F₄PbSr [P4/mmm, #123] by PBEsol → bulk modulus 75 GPa
GaF₃ (gallium fluoride) [R3̄c, #167] by PET-OMAD-S (machine-learned potential) → bulk modulus 37 GPa; vs lab value: bulk modulus 28 GPa (powder, angle-dispersive X-ray diffraction up to 10 GPa)
CMoSiTi [P6₃mc, #186] by PBEsol → bulk modulus 210 GPa
Pd2GeSi [Pmn21] by PET-OMat-S (machine-learned potential) → bulk modulus 134 GPa